formula, space group, case, method, remark, result, experiment
Sn₂In₂S₅, "C2/m, #12", -, r2SCAN+rVV10, -, indium 5s occupation number per atom 0.9; In 5s-band center vs. VBM (occupied states) -7.58 eV; indium 5p occupation number per atom 1.5; tin 5s occupation number per atom 1.7; Sn 5s-band center vs. VBM (occupied states) -6.13 eV; tin 5p occupation number per atom 1.8, -
BiCoSbO6, P42nm, -, r2SCAN+U, -, "rms displacement of O along c at 298 K 0.067 angstrom; u_rms,⊥c(O, 298 K) 0.088 angstrom", -
NbZr₂ScO, "P4/mmm, #123", -, r2SCAN, -, Sc–O nearest-neighbor distance 2.13 angstrom; Zr–O nearest-neighbor distance 2.28 angstrom; Zr–Nb nearest-neighbor distance 3.12 angstrom, -
C9H9BrCuN5, P-1, -, r2SCAN+rVV10, -, K/μ 2.32; longitudinal elastic wave velocity (v_l) 3.93 km s⁻¹; transverse speed of sound 2.06 km s⁻¹; average elastic wave velocity v_m 2.30 km s⁻¹; Debye temp. 313 K; minimum phonon thermal conductivity 0.93 W m-1 K-1, -
Ru₄Mg₄Y₅, "I4/m, #87", -, r2SCAN, -, hyperbolic window width 0.00 eV; average interband ε₂ between 800 and 2500 nm 42, -
TaNbCr4, F-43m, -, r2SCAN, -, plasma frequency 4.07 eV; rms Fermi velocity ⟨v_F²⟩^(1/2) 3.03 ×10⁵ m/s; ρ·λ 10.1 ×10⁻¹⁶ Ω m², -
Bi₂Zn₂Sr, "Fmmm, #69", -, HSE06, -, theoretical bandgap 0.0 eV, -
GaZnMn₄N₂, "P6̄m2, #187", -, r2SCAN, -, d(log moment)/d(log volume) 1.20; K 80.0 GPa, -
AgPt₂Sc, "I4/mmm, #139", -, SG4, -, DOS near E_F (about ±0.4 eV) 0.364 states/eV per atom, -
Cr(100) contact to PdSe₂(001), -, -, r2SCAN+rVV10 with HSE06 band edges, this method failed a lab check: a barrier's change between two metals on one substrate, p-SBH 0.21 eV, -
MgSc4S5, I4/m, -, r2SCAN, -, interband ε_2 at 0.5 eV 59; interband ε_2 at 0.75 eV 35; interband ε_2 at 1 eV 11; interband ε_2 at 1.25 eV 5.9; interband ε_2 at 1.5 eV 3.9; interband ε_2 at 2 eV 2.0, -
Te₂SO₇, "Pmn2₁, #31", "C at the O position (CO), crystallographic site 2a located at 0, 0.36, 0.22", r2SCAN+rVV10 with HSE06 band edges, "The perfect crystal gains by a distortion that a defect or a carrier set off in another calculation, so it is probably unstable at 0 K, and these numbers are for the undistorted form", (+2/+1) charge transition level above the VBM 2.05 eV; (+2/+1) charge transition level below the CBM 2.40 eV; (+1/0) charge transition level above the VBM 2.11 eV; (+1/0) charge transition level below the CBM 2.34 eV; (0/-1) charge transition level above the VBM 2.18 eV; (0/-1) charge transition level below the CBM 2.27 eV, -
Al₂O₃–Zr₃Ba interface, -, -, r2SCAN, a learned potential made the glass; this method failed a lab check: effective work function on HfO₂, "Φ_m,eff 3.30 eV", -
chalcopyrite silver thiogallate, "I4̄2d, #122", "(110) biaxial strain, ε = +0.8%", PET-OMat-S (machine-learned potential), -, cell volume per atom 22 Å3/atom, unstrained AgGaS2 (I-42d): volume 21.15 Å³/atom (diffraction)
TcSrO₃, "Pnma, #62", "double counting: following, bands: pbesol, kelvin: 600", PBEsol+DMFT at 600 K, -, "proportion of states on the magnetic ions at the poorer edge of the DMFT band gap, defined as 0 if the gap is absent or set by a broad band 70 %", -
Fe₄BaO₇, "P6₃/m, #176", -, r2SCAN+U and HSE06, -, wavenumber of the most intense infrared band 575 cm-1; intensity of the strongest IR band 2485 km/mol; IR intensity summed over all modes 10376 km/mol; frequency of the highest polar LO mode 811 cm-1, -